Simulation summary

Task: estimate the RPBE result for the (100) Ni₂YB₂C surface (I4/mmm, tetragonal) (3.5 Å slab) (remark: doubtful: it includes the strain energy of another functional's geometry).
Answer: surface energy γ 2.08 J m-2

Q: What does r2SCAN give for rhombohedral KAsF₆?
A: The mean atomic volume is 15.4 Å^3/atom.
Experimentally, it has a volume of 14.17 Å³/atom (291 K, diffraction).